DFT results

r²SCAN+rVV10 run on CdAlBiTe(11-20) in R3m, rhombohedral, terminated by CdAlBiTe over CdAlBiTe, from the bulk band edges finished: surface IP = 4.83 eV
r²SCAN+rVV10 shifted to the HSE06 gap run on Cs3La2YSe6 in C2/m finished: refractive index along c* at a wavelength of 589 nm = 2.31, nb(589 nm) = 2.42, a-axis refractive index at 589 nm = 2.42
r²SCAN+rVV10 run on Pm-3m SrTiO3(110) on P-4m2 Ga2AsP(100) [zincblende (110)], fit 4 finished: ideal work of separation (W_sep) = 0.743 J m⁻², shortest film–substrate distance = 1.62 Å, interfacial dipole = -0.274 eV
r²SCAN+rVV10 run on Ba2GeSe2S2 in P21/m, monoclinic finished: energy above hull (E_hull) = 36 meV/atom, cohesive energy = 4.52 eV per atom, density ρ = 4.69 g cm⁻³
r2SCAN run on MgRh2Ir in Cmmm, orthorhombic finished: 4d orbital population per Rh atom (occupied states) = 8.4, barycentre of the filled part of the Rh 4d band referenced to the Fermi energy = -2.56 eV, 5d orbital population per Ir atom (occupied states) = 7.9, barycentre of the filled part of the Ir 5d band referenced to the Fermi energy = -3.20 eV
r2SCAN run on Ti4P3(110) in I-43d, cubic, terminated by a half layer of P over TiP finished: work function = 4.17 eV
HSE06 run on La0.875Sc0.125VO4 in I41/amd, random alloy finished: theoretical band-gap energy = 4.48 eV
r2SCAN run on BaSrAg2(100) in Amm2, orthorhombic, terminated by a half layer of SrAg over BaAg finished: azimuthally averaged tensile surface stress = 0.1 N/m
r²SCAN+rVV10 run on Pd3P2Se6S2 in P-3m1, trigonal finished: average Bader volume per Pd atom = 19.2 Å³, average Bader volume per P atom = 13.1 Å³, average Bader volume per Se atom = 27.9 Å³, average Bader volume per S atom = 33.5 Å³
r²SCAN+rVV10 run on YScI6 in C2, monoclinic finished: 4d orbital population per Y atom (occupied states) = 1.8, 3d orbital population per Sc atom (occupied states) = 1.6, 5p orbital population per I atom (occupied states) = 5.3, barycentre of the filled part of the I 5p band referenced to the valence band edge Ev = -1.54 eV
r2SCAN run on CuAu5Ge in C2/c finished: plasma frequency = 4.70 eV, rms Fermi velocity ⟨v_F²⟩^(1/2) = 6.92 ×10⁵ m/s, product of electrical resistivity ρ and carrier mean free path λ = 16.6 ×10⁻¹⁶ Ω m², ωp,min = 4.20 eV, Drude plasma energy (maximum over directions) = 5.02 eV, figure of merit ρλ along the optimal transport axis = 15.4 ×10⁻¹⁶ Ω m²
PBEsol run on Y2FeNi in P4/mmm, tetragonal finished: net magnetic moment μ = 0.30 μB per atom
HSE06 run on Pb2LaBiO6 in C2/m, monoclinic finished: theoretical band-gap energy = 2.64 eV
PBEsol run on SrTe in P63/mmc, at 1.5 GPa finished: lowest zone-center optical phonon frequency (negative if imaginary) = 85.20 cm⁻¹, direction-averaged optical dielectric constant = 6.262, mean long-wavelength refractive index = 2.502, Δn (ne − no) = 0.001 [observed: SrTe (Fm-3m) at ambient pressure: refractive index 2.408 (at 589 nm)]
DD-RSH-CAM run on ZnO (zinc oxide), O self-interstitial finished: zero-phonon line energy E_ZPL for capture of an electron by the defect with charge +1 = 2.25 eV, reorganization energy for electron capture by the q = +1 defect = 1.42 eV, average vibrational quantum for electron capture by a centre of charge +1 = 108 meV, lower bound on the electron–phonon coupling strength (Huang–Rhys S) for electron capture at defect charge +1 = 13.2, classical nonradiative multiphonon (NMP) barrier for electron capture in charge state +1 = 0.12 eV
r2SCAN run on V2CoPt2 in C2/m, monoclinic finished: E_f = -0.43 eV per atom
r²SCANh run on Bi2W2O9 in Pbcn, orthorhombic finished: theoretical band-gap energy = 3.57 eV [observed: Bi2W2O9 (aurivillius-like): band gap 3.0 eV]
r2SCAN run on Ca2RhIrN2 in Pmmm, orthorhombic finished: spectral width of the hyperbolic regime = 0.21 eV, average interband contribution to Im(ε) in the 800–2500 nm range = 18
r2SCAN run on Sr2EuReO6 in C2/m, monoclinic finished: theoretical insulating-spin bandgap = 3.30 eV
r²SCAN with the coupling to phonons run on Ga2S (gallium(I) sulfide) in P-3m1, trigonal finished: linear specific heat coefficient γel (r2SCAN, incl. any SOC correction) = 3.74 mJ/(mol K²)
PET-OMat-S (machine-learned potential) run on Sc2IrAl(110) in P4/mmm, tetragonal, 4.7 Å slab finished: surface energy per unit area = 1.31 J m⁻²
r2SCAN run on AlPO4 (aluminum phosphate) in P21, monoclinic finished: index of refraction (polarization at polar angle 48° from z, azimuth 180° from x) = 1.446, index of refraction (polarization at polar angle 42° from z, azimuth 0° from x) = 1.448, n (E ∥ b) = 1.449 [observed: AlPO4 (berlinite, P3121): refractive index 1.524 (at 589 nm, in the basal plane)]
r²SCAN with HSE06 band edges run on Lu2ZrO5 in Cmcm, orthorhombic, Zr self-interstitial (remark: further charges may be stable) finished: unpaired-electron count n_unp at a net charge of +4 = 0.00, unpaired-electron count n_unp at a net charge of +3 = 1, unpaired-electron count n_unp at a net charge of +1 = 1, unpaired-electron count n_unp at a net charge of 0 = 0.00, unpaired-electron count n_unp at a net charge of -1 = 1, unpaired-electron count n_unp at a net charge of -2 = 0.00
r2SCAN run on Zn0.756Pb0.244S in F-43m, cubic, chemically disordered alloy (remark: The cell didn't keep the structure that is given, since its atoms moved up to 1.6 Å from their sites and it was strained by 4%, so its values are those of a distorted form) finished: mixing energy = 52.2 meV/atom, solid-solution interaction parameter W = 0.565 eV per shared site, density ρ = 4.95 g cm⁻³, deviation from Vegard's law, (V − V_Vegard)/V_Vegard = -3.3 %
r2SCAN run on SbSBr in C2/m, neutral Br vacancy, 36-atom cell finished: theoretical largest gap near EF = 1.365 eV, theoretical E_gap (HOMO-LUMO) = 0.000 eV [observed: undoped SbSBr (Pnma): band gap 2.22 eV]
r2SCAN run on Fe3Ir3Ga2 in Pmmm finished: E_f = -0.28 eV per atom
r2SCAN run on TaMo2(110) in P4/mmm, tetragonal, 4.5 Å slab finished: DOS near EF (about ±0.2 eV) = 1.141 states/eV per atom
r2SCAN run on Ti2TaSn in Cmcm, orthorhombic finished: plasma frequency = 3.07 eV, rms Fermi velocity ⟨v_F²⟩^(1/2) = 2.72 ×10⁵ m/s, product of electrical resistivity ρ and carrier mean free path λ = 15.0 ×10⁻¹⁶ Ω m², ωp,min = 2.83 eV, Drude plasma energy (maximum over directions) = 3.39 eV, figure of merit ρλ along the optimal transport axis = 12.7 ×10⁻¹⁶ Ω m²
DD-PBE0 run on CaSbAsO6 in P312, trigonal finished: theoretical band-gap energy = 6.29 eV
r²SCAN+rVV10 with HSE06 band edges run on CsTmZnSe3 in Cmcm, orthorhombic, Cs vacancy, in the growth limit that most favours this defect (remark: further charges may be stable) finished: defect formation energy with EF halfway between the VBM and CBM = 0.02 eV
HSE06 run on B7NP6 in I-4m2, tetragonal, biaxial ε∥ = +1.5%, (001) plane finished: theoretical band-gap energy = 1.36 eV
r2SCAN run on BaZn2AlSn in I4mm, tetragonal finished: interband imaginary permittivity ε″ at 3 eV = 18, interband imaginary permittivity ε″ at 5 eV = 4.8